Laboratory data

composition & method & unit-cell volume [Å³] \\
\hline
SrCu2O3 (Cmmm, 12 atoms per cell, powder, diffraction) & experiment & 159 \\